Calculated properties

r2SCAN run on AgCuPuS3 (P-1) finished: Vzz at the Ag nucleus = -5.33 ×10²¹ V/m², EFG asymmetry parameter η at the Ag site = 0.62, Vzz at the Cu nucleus = 1.69 ×10²¹ V/m², EFG asymmetry parameter η at the Cu site = 0.44, modulus of the copper nuclear quadrupole coupling e²Qq/h = 8.98 MHz, frequency of the uppermost Cu NQR line = 4.63 MHz
r2SCAN run on NiPt3Ge4 (Pm) finished: bare intraband plasma frequency ħω_p = 4.24 eV, lowest principal unscreened plasma frequency = 3.69 eV, lowest plasmon frequency = 18.83 eV, solar absorptance αs (opaque) = 45 %, luminous transmittance of a 10 nm thick film = 20 %, width of the energy range where the principal components of Re ε differ in sign = 0.00 eV
r2SCAN run on chalcopyrite GaAlP2 finished: highest polar LO phonon frequency = 476 cm^-1
r²SCAN+rVV10 run on RbKAgBr3 (P21/m) finished: electron effective mass m* = 0.62 m_0
r2SCAN run on Sr3Cu2In3 (Cmcm) finished: formation enthalpy = -0.4 eV per atom
PET-MAD-S 1.6+D3(BJ) (machine-learned potential) run on AgAuCl4 (C2/c) finished: volume = 24 Å³ per atom [experiment: volume 24.88 Å³/atom (diffraction)]
r²SCAN+rVV10 run on BaCa2Te3 (P-3m1), calculated at 600 K finished: lattice heat conductivity = 2.0 W/m·K, kL (no isotope scattering) = 2.1 W/m·K, lattice thermal conductivity at a grain size of 100 nm = 1.6 W/m·K, phononic thermal diffusivity = 1.8 mm²/s, isochoric heat capacity per unit volume = 1.16 MJ/(m³ K), heat-capacity-weighted phonon–phonon linewidth in per cent of frequency = 3.7
r2SCAN run on Al8SbAs7 (F-43m), self-trapped hole (STH) (remark: no self-trapped carrier was found) finished: E_trap = 0.00 eV
r2SCAN run on Sr3Ni2P3 (Cmcm) finished: calculated band gap = 0.0 eV
r2SCAN run on DyRh5Si3 (P63/m) finished: density of states at the Fermi level = 0.36 per eV per atom
mBEEF run on BaHgAsH (P4/nmm) (remark: doubtful: it relaxed to a cell whose proportions differ from the given one's by over 8%) finished: density of states N(E) averaged over approximately EF ± 0.2 eV = 0.102 states/eV per atom
r2SCAN run on FeAl3Si2 (Pbcn) finished: stiffness coefficient c44 = 77.1 GPa, stiffness coefficient c55 = 77.2 GPa, stiffness coefficient c66 = 85.9 GPa